* SrCaN₂H (P1̄, no. 2): BEEF-vdW formation energy from the elements -0.6 eV atom⁻¹
* BiGeSbSe₄ (R3m, no. 160): r²SCAN+rVV10 (remark: without LO-TO splitting) ω_max(Γ) 210 1/cm
* Pt₇CuGe₂ (I4/mmm, no. 139): r2SCAN meta-GGA interband ε2 at 3 eV 11, interband ε2 at 5 eV 6.3
* CdHfF₆ (001) (Fm3̄m, no. 225), film thickness 8.4 Å: rev-vdW-DF2 VBM depth below vacuum 10.1 eV
* cubic perovskite BaFeO₃: r2SCAN meta-GGA volume per atom 12 A^3/atom [lab value: BaFeO3 (R3m): volume = 13.08 Å³/atom (293 K, diffraction)]
* GaBi (P4/nmm, no. 129): r²SCAN+rVV10 net magnetization 0.0 μ_B/atom
* NbTi₃CN₃ (P3m1, no. 156): r²SCAN+D3(BJ)-ATM formation energy from the elements -1.3 eV atom⁻¹
* ordered NiGe₀.₅Si₀.₅ (P2₁/m, no. 11): r2SCAN meta-GGA elastic tensor component C11 263 GPa, elastic tensor component C12 160 GPa, elastic tensor component C13 104 GPa, elastic tensor component C22 213 GPa, elastic tensor component C23 129 GPa, elastic tensor component C33 216 GPa
* Ba6Ga3O (P21): r2SCAN meta-GGA elastic tensor component C44 6.9 GPa, elastic tensor component C55 9.8 GPa, elastic tensor component C66 6.7 GPa, elastic tensor component C15 -4.1 GPa, elastic tensor component C25 -0.7 GPa, elastic tensor component C35 2.5 GPa
* LiBBr₄ (P4̄2c, no. 112): r²SCAN+rVV10 electric field gradient Vzz at Li 0.014 ×10²¹ V/m², EFG asymmetry parameter η at the Li site 0.00, magnitude of CQ(Li) 0.013 MHz, frequency of the uppermost Li NQR line 0.007 MHz, electric field gradient Vzz at B 0.018 ×10²¹ V/m², EFG asymmetry parameter η at the B site 0.52
* AuGaSb (P1̄, no. 2): r2SCAN meta-GGA D(EF) 0.30 per eV per atom
* Ba₄BiInO₈ (Cmmm, no. 65): r2SCAN meta-GGA (remark: has imaginary modes) highest polar LO phonon frequency 637 1/cm
* ScNbO₄ (C2/c, no. 15), with the lattice vectors of LuNbO₄: r2SCAN meta-GGA low-frequency dielectric constant 36
* WAl₁₂ (Im3̄, no. 204): r2SCAN meta-GGA plasma frequency 3.7 eV, root-mean-square Fermi velocity 0.59 ×10⁶ m/s, logarithmic moment ωln of the Eliashberg function 25 meV, λ-weighted rms phonon frequency √⟨ω²⟩ 30 meV, λ⟨ω²⟩ 260 meV², phonon energy at which the cumulative electron-phonon coupling λ(ω) reaches half its total 28 meV
* BaCaMgBi₂ (Cmc2₁, no. 36), positive charge carriers (holes): r²SCAN + spin-orbit coupling (remark: The undoped crystal's own electrons and holes change the coefficient by 10 μV/K or more up to 10¹⁸ per cm³ at 300 K, up to 10¹⁹ at 600 K and up to 10²⁰ at 900 K, and the second set's often at heavier doping and lower temperature too. Those values, of which some even have their sign reversed, hang on the gap, and on giving electrons and holes the same relaxation time. r2SCAN usually makes a gap too narrow. HSE06 gives these bands a gap of 0.11 eV) highest power factor normalised by the relaxation time at 300 K 2.0 ×10¹⁰ W/(m K² s), highest power factor normalised by the relaxation time at 600 K 7.1 ×10¹⁰ W/(m K² s), highest power factor normalised by the relaxation time at 900 K 14 ×10¹⁰ W/(m K² s)
* Ca2PtAu (Fm-3m): r2SCAN meta-GGA mean Ca Bader volume 13.1 Å3, mean Pt Bader volume 32.1 Å3, mean Au Bader volume 30.1 Å3
* Mg₂Cu₃Ge (P6₃/mmc, no. 194): r2SCAN meta-GGA volume per atom 14 A^3/atom
* C₈H₁₇BrN₂ (P2₁, no. 4): r²SCAN+rVV10 rigidity modulus 4.6 GPa, E 12.4 GPa, Poisson's coefficient ν 0.34, density ρ 1.58 g/cm³, bulk modulus of elasticity 12.9 GPa, universal anisotropy index A^U 0.59
* Li8Sb2Te (Immm): r2SCAN meta-GGA formation energy from the elements -0.8 eV atom⁻¹
* Ba₂ZnS₃ (Pnma, no. 62): r²SCAN+rVV10 rigidity modulus 28.5 GPa, E 71.4 GPa, Poisson's coefficient ν 0.25, density ρ 4.58 g/cm³, bulk modulus of elasticity 48.5 GPa, universal anisotropy index A^U 0.22 [lab value: density = 4.52 g/cm³ (orthorhombic, calculated from lattice parameters)]
* C26H40O2 (P-1): r²SCAN+rVV10 pressure derivative of the band gap -59.3 meV/GPa, theoretical bandgap volume deformation potential αV 0.64 eV, theoretical slope of the minimum direct gap vs. ln(V/V0) 0.64 eV, bulk modulus of elasticity 10.8 GPa
* FeGeF₆ (P1̄, no. 2), calculated at 600 K: r²SCAN+U lattice thermal conductivity (κl) along [100] 2.2 W/m-K, κ_lat (b axis) 2.2 W/m-K, c-axis phonon thermal conductivity kph 2.5 W/m-K
* Ti6Zn5In (Immm): r2SCAN meta-GGA average QTAIM charge of Ti 0.98 e, average QTAIM charge of Zn -0.98 e, average QTAIM charge of In -0.96 e
* AgCu₂TaSe₄ (P4̄2m, no. 111): r²SCAN+rVV10 energy above the convex hull 0.0 meV per atom, E_coh 4.35 eV atom⁻¹, density ρ 6.28 g/cm³, E_form (SOC) -0.526 eV atom⁻¹